Calculated properties

According to r²SCAN, MgLaCu2Al (space group I-4m2) has a mean density of states in a window of roughly ±0.2 eV centred on E_F of 0.800 states/eV per atom.
At the SOGGA level, BiTeF (space group P63mc) (-2% biaxial strain in the (0001) plane) shows an average high-frequency dielectric constant of 9.411 and a direction-averaged n(0) of 3.068.
At the r²SCAN level, YScAg2Sn2 (space group P3m1) shows a ΔE_f of -0.6 eV per atom.
According to r²SCAN, Ba2NiSi3 (space group Fmmm) has an unscreened Drude plasma frequency ħω_p of 2.69 eV, a minimum unscreened plasma energy over polarizations of 1.33 eV, a lowest-energy plasmon of 11.34 eV, a solar absorptance at zero transmittance of 56 %, a T_vis of a 10 nm film of 47 % and a hyperbolic bandwidth of 0.00 eV.
According to r²SCAN, MgCrPd6 (space group P4/mmm) has a shear modulus of elasticity of 53.6 GPa, a Young's modulus of 144 GPa, a Poisson's ratio ν of 0.34, a crystallographic density D_x of 9.92 g/cc, an inverse volume compressibility of 155 GPa and a universal elastic anisotropy index of 1.3.
At the r²SCAN level, Fe8Cu (space group I4/mmm) shows a saturation magnetisation μ_0M_s of 2.39 T and a spin polarisation at the Fermi level of -64 %.
According to GGA-PBEsol, K3NaAu2Sb2 (space group Pm) (remark: doubtful) has a static dielectric constant κ of 16.
According to r²SCAN, GdC2 (space group I4/mmm) has a real part ε_1 of the complex permittivity for 633 nm light of -5.1 and an imaginary relative permittivity (2nk) at 633 nm of 3.9.
According to r²SCAN, MgCu6Zn5 (space group P-3m1) has a mean linear thermal expansion coefficient at 300 K within the full quasi-harmonic approximation (r2SCAN) of 23.4 ppm/°C and a degree of cancellation of the positive thermal expansivity contribution by negative-γ phonon modes at T = 300 K (r2SCAN meta-GGA) of 0.00 %.
According to r2SCAN+U, KPu2SnCl8 (space group P2/m) has a plasma frequency ω_p of 0.40 eV, an RMS Fermi velocity of 0.74 ×10⁵ m/s, an interconnect figure of merit ρλ of 244 ×10⁻¹⁶ Ω m², a min. plasma freq. of 0.06 eV, a maximum plasma frequency of 0.68 eV and a best-axis ρλ of 88.6 ×10⁻¹⁶ Ω m².
At the r²SCAN level, ZnSnTeO6 (space group P-31c) shows a zinc electric field gradient (V_zz) of 1.65 ×10²¹ V/m², a Zn quadrupolar asymmetry parameter η_Q of 0.00, a magnitude of e²qQ/h at the Zn site of 4.86 MHz, a position of the highest-frequency peak in the zinc NQR spectrum of 1.46 MHz, a tin electric field gradient (V_zz) of 0.02 ×10²¹ V/m² and a Sn quadrupolar asymmetry parameter η_Q of 0.00.
According to r2SCAN with HSE06 band edges, hydrogen at an interstitial site (H(i)) in ordered Ge0.4375Si0.5625 (space group Pm) (in the growth that favours it most) has a defect formation energy E^f for a mid-gap Fermi level of 2.23 eV.
According to r2SCAN+U+rVV10, K6Li2MnW6O24·12H2O (space group R-3m) has a bulk modulus K of 41 GPa.
At the r²SCAN level, NbWMo2 (space group Fm-3m) shows an unscreened Drude plasma frequency ħω_p of 7.52 eV, a lowest-energy plasmon of 10.95 eV, a Q_LSP (−ε′/ε″) at 633 nm of 0.14, a solar absorptance at zero transmittance of 35 %, a T_vis of a 10 nm film of 19 % and an absorptive part ε_2 of the interband dielectric function averaged from 800 to 2500 nm of 35.
At the r²SCAN level, V7Al (space group Cmmm) shows a λ at the reflectance dip of 480 nm and a reflectivity at the bottom of the spectral dip of 51 %.
According to r²SCAN, Y4IrSn3 (space group Pmm2) has a mean atomic volume of 26 Å³/atom.
According to r²SCAN, SrIrO3 (space group P-1) has an energy above the hull (EAH) of 38 meV per atom, a cohesive energy of 5.30 eV per atom and a crystallographic density D_x of 8.62 g/cc.
According to r2SCAN+rVV10, NdDyH2I4 (space group P-6m2) (remark: 4f levels left out) has an energy above the hull (EAH) of 6 meV per atom, a crystallographic density D_x of 6.19 g/cc and an energy of formation including the spin-orbit interaction of -1.400 eV per atom.
According to r2SCAN+rVV10, Cs2Np2VSe6 (space group C2/m) has a hole effective mass along the b axis of 12 m_0, a hole effective mass m_h* at 8° from [100] of 15 m_0 and a hole effective mass at 8° from the normal to the ab plane of 23 m_0.
According to r²SCAN, Ag5SbSe4 (space group Immm) has a N(E_F) with SOC of 0.05 per eV per atom.
At the HSE level, Al_Si substitutional impurity at the NiSi(100)∥Si(111) interface (1.3×10¹⁴ per cm²) (remark: an idealized interface; the same calculation in r2SCAN failed its lab check) shows an electron SBH of 0.48 eV and a p-type Schottky barrier height of 0.67 eV.
According to HSE, Rb6As2TeSe3S4 (space group P21/m) has a mean atomic volume of 37 Å³/atom.
At the r²SCAN level, NbSbO4 (space group P-1) shows an elastic stiffness constant C11 of 158 GPa, an elastic stiffness constant C12 of 25.4 GPa, an elastic stiffness constant C13 of 53.9 GPa, an elastic stiffness constant C22 of 147 GPa, an elastic stiffness constant C23 of 32.5 GPa and an elastic stiffness constant C33 of 77.8 GPa.
At the HSE level, CsIO3 (space group R3m) shows a calculated band-gap energy of 4.1 eV. Experimentally, it has a band gap of 4.2 eV (powder).
According to HSE06 + spin-orbit coupling, electrons in RbLaS2 (space group R-3m) has a Seebeck coefficient S at T = 300 K and doping concentration 1e+18 cm⁻³ of -542 μV/K, a Seebeck coefficient S at T = 300 K and doping concentration 1e+19 cm⁻³ of -345 μV/K, a Seebeck coefficient S at T = 300 K and doping concentration 1e+20 cm⁻³ of -161 μV/K and a Seebeck coefficient S at T = 300 K and doping concentration 1e+21 cm⁻³ of -45 μV/K.
At the r²SCAN level, SrScMg2 (space group P4/mmm) shows a Sr 4d partial density of states at the Fermi level per eV per Sr atom of 1.02 and a Sc 3d partial density of states at the Fermi level per eV per Sc atom of 1.27.
At the HSE level, Zn on Si's site next to interstitial F in diamond cubic Si (space group Fd-3m) shows a charge-state transition level (1+/0) referenced to the VBM of 0.07 eV, a charge-state transition level (1+/0) under the CBM of 1.08 eV, a charge-state transition level (0/1-) referenced to the VBM of 0.44 eV and a charge-state transition level (0/1-) under the CBM of 0.70 eV.
At the HSE06 + spin-orbit coupling level, holes in TeSe2 (space group R-3m) shows a Seebeck coefficient S at T = 900 K and doping concentration 1e+18 cm⁻³ of -51 μV/K, a Seebeck coefficient S at T = 900 K and doping concentration 1e+19 cm⁻³ of 61 μV/K, a Seebeck coefficient S at T = 900 K and doping concentration 1e+20 cm⁻³ of 323 μV/K and a Seebeck coefficient S at T = 900 K and doping concentration 1e+21 cm⁻³ of 169 μV/K.
According to r²SCAN, Sr2FeGa3 (space group P63/mmc) has a gallium electric field gradient (V_zz) of -6.98 ×10²¹ V/m², a Ga quadrupolar asymmetry parameter η_Q of 0.31, a magnitude of e²qQ/h at the Ga site of 28.8 MHz and a position of the highest-frequency peak in the gallium NQR spectrum of 14.6 MHz.
According to r²SCAN, the (001) face of NiBi (space group Cmcm) (outermost layer half a plane of NiBi, subsurface NiBi) has a mean of the two principal surface stresses (tension positive) of 1.5 N/m.
According to r²SCAN, Zr2IrZn (space group P21/m) has a n(Zr 4d) per atom summed over filled states of 3.2, a band center ε_4d − E_F of occupied Zr states of -2.29 eV, a n(Ir 5d) per atom summed over filled states of 8.0, a band center ε_5d − E_F of occupied Ir states of -3.26 eV, a n(Zn 3d) per atom summed over filled states of 9.9 and a band center ε_3d − E_F of occupied Zn states of -7.43 eV.
At the r2SCAN+rVV10 level, amorphous Ti37Si33Nb30 oxide (remark: a learned potential made the glass; this method failed its lab check; its conductivities tend to be low) shows an Allen-Feldman thermal conductivity at 600 K of 1.02 W/(m·K).